DFT-r2SCAN run on Y6Ni2Bi (Immm) finished: theoretical band gap = 0.00 eV
DFT-HSE06 run on lanthanum orthotellurate (P321) finished: theoretical band gap = 4.73 eV; vs observed: La2TeO6 (P212121): optical gap 4.3 eV (roughly, at an unstated temperature, from a diffuse-reflectance Tauc plot, on a powder)